BaSc2Si3O10 (P21/m); r2SCAN; cell volume per atom: 12.4 Å^3/atom [lab value: volume = 12.37 Å³/atom (diffraction)]
LiInTe2 (P-3m1), at 4 GPa; PBE0+SOC; frequency of the lowest Γ-point optical mode (negative values denote imaginary frequencies): 97.75 cm^-1
Rb2Ag2SrBr6 (C2/m); r2SCAN+rVV10 shifted to the HSE06 gap; direct optical absorption onset E_onset at 1 μm⁻¹: 4.08 eV; calculated optical absorption onset relative to Eg: 0.30 eV; direct optical absorption onset E_onset at 10 μm⁻¹: 4.83 eV; absorption coefficient at 589 nm from direct transitions: 0.00 per μm; ideal solar cell efficiency for a 0.5 μm thick absorber with direct absorption only: 0.0 %
Nb3Rh (Pm-3n), +0.75% biaxial strain in the (001) plane; AM05; density of electronic states g(E) within roughly 0.2 eV on either side of the Fermi level: 0.771 states/eV per atom; strain energy per atom: 2.584 meV/atom; mean in-plane stress (negative in compression): 3.362 GPa
NbSe2 (P6_3/mmc), layer: kind 2 of 2; r2SCAN+rVV10; vertical distance between the top and bottom atoms of a layer: 3.36 Å; basal spacing of the crystal: 6.30 Å; shortest interatomic distance between layers: 3.60 Å
AlIr2O6 (C2/m); r2SCAN; cell volume per atom: 10.1 Å^3/atom
YScTi2V2Ir4 (C222), -1.5% biaxial strain in the (001) plane; MVS; calculated Eg: 0.00 eV
CrPd6Cu2 (C2/m); r2SCAN; heat of formation: -0.10 eV/atom
macedonite (PbTiO3); HSEsol; calculated Eg: 2.92 eV
TiW3 (Fm-3m), H interstitial defect (H_i); r2SCAN; Eb of one added H atom: -0.01 eV; ΔV_rel(H_i): 2.9 Å³; change in total cell magnetisation on addition of one hydrogen atom: 0.00 Bohr magnetons
Si–Mg–O glass (31.3 at.% Si, 3.1 at.% Mg and 65.6 at.% O); r2SCAN (remark: a learned potential made the glass); formation energy per atom: -2.875 eV/atom
C10H28Cl4P4Si (P-1); r2SCAN+rVV10; me* (3° from [111]): 0.99 m₀; me* (12° from [1−11]): 1.4 m₀; me* (17° from [10−1]): 6.8 m₀
Ga-terminated Ti2GaC(0001) covered by Zn(0001); r2SCAN+rVV10; work of separation: 1.82 J/m2; contact angle: 0 deg; vertical distance across the interface: 2.27 Å
double perovskite Cs2NaYCl6, p-type transport; r2SCAN with spin–orbit coupling; Seebeck coefficient at 900 K and a carrier concentration of 1e+18 cm⁻³: 830 μV/K; Seebeck coefficient at 900 K and a carrier concentration of 1e+19 cm⁻³: 631 μV/K; Seebeck coefficient at 900 K and a carrier concentration of 1e+20 cm⁻³: 433 μV/K; Seebeck coefficient at 900 K and a carrier concentration of 1e+21 cm⁻³: 235 μV/K
RuSb2(101)/FeF2(110); r2SCAN+rVV10 with HSE06 band edges; valence band offset of the film with respect to the substrate: 1.37 eV; conduction band offset of the film with respect to the substrate: -1.82 eV
AlSb (F-43m), at 600 K; r2SCAN+rVV10; third- to second-order force ratio F3/F2 in percent at classical thermal displacements: 24; percentage share of four-phonon interactions in the scattering of heat-conducting phonons: 32; coherence contribution to lattice thermal conductivity in percent: 1
K2SrV4O12 (P4/nbm); r2SCAN; constant-volume specific heat capacity at 298 K: 0.634 J/(g K)
RbCdCl2F (P4/mmm); r2SCAN+rVV10; energy above the hull (EAH): 33 meV/atom; cohesion energy: 3.24 eV/atom; crystal density: 4.00 g/cc
CdCo(AsO4)(OH) (Pnma); r2SCAN+U; energy above the hull (EAH): 0.0 meV/atom; crystal density: 5.41 g/cc
ordered LiSr0.5Ca0.5MgSiN3 (C2); PET-MAD-S 1.6 (machine-learned potential); cell volume per atom: 12.0 Å^3/atom
Sc4PdNi3 (R-3m), -3% biaxial strain in the (0001) plane; PBEsol; density of electronic states g(E) within roughly 0.2 eV on either side of the Fermi level: 0.664 states/eV per atom; strain energy per atom: 18.65 meV/atom; mean in-plane stress (negative in compression): -6.280 GPa
NbPd8 (I4/mmm); r2SCAN; resistivity ρ at 300 K: 8.6 μΩ·cm
NaAuF6 (R-3m), at 1.5 GPa; r2SCAN; frequency of the lowest Γ-point optical mode (negative values denote imaginary frequencies): -72.26 cm^-1
Zr2TiS6 (C2/m); r2SCAN-L (remark: doubtful: it includes the strain energy of another functional's geometry); heat of formation: -1.65 eV/atom
Zn7S5Se2 (R-3m), at 4 GPa; r2SCAN; unit-cell edge length a: 3.582 Å; c: 61.62 Å; crystal density: 5.644 g/cc; average nearest-neighbour interatomic distance: 2.522 Å; mean distance between the zinc site and the 6 closest atoms: 2.536 Å
V3CoNi2Si3 (P3m1), (11-20)-oriented surface, 5.6 Å film; r2SCAN; average nearest-neighbour interatomic distance: 2.271 Å; slab thickness d between the centres of the outermost atoms: 3.985 Å; shortest interatomic distance: 2.212 Å
Cs6ZnS4 (P6_3mc); HSE06; calculated min. direct gap: 2.64 eV; calculated band-gap energy (incl. SOC): 2.64 eV
SrCa2CuF8 (P-1); r2SCAN+U; absolute difference between majority- and minority-spin VBM energies: 0.04 eV; energy separation between the spin-up and spin-down conduction band minima: 2.94 eV
I41/amd YSi2(001) on F-43m CdS(110); r2SCAN+rVV10 with HSE06 band edges (remark: this method failed a lab check: a barrier's change between two metals on one substrate); electron barrier height: 0.12 eV; hole barrier height: 1.99 eV
Ti5Pd (P4/mmm); r2SCAN; heat of formation: -0.17 eV/atom
Mg2CdTe3 (Cc), conduction electrons; r2SCAN with spin–orbit coupling; maximum PF/τ at 300 K: 1.7 ×10¹⁰ W/(m K² s); maximum PF/τ at 600 K: 4.9 ×10¹⁰ W/(m K² s); maximum PF/τ at 900 K: 17 ×10¹⁰ W/(m K² s)
AmSb3O9 (Cmcm); r2SCAN; energy above the hull (EAH): 0.0 meV/atom; cohesion energy: 4.60 eV/atom; crystal density: 7.40 g/cc; DFT+SOC formation energy: -1.864 eV/atom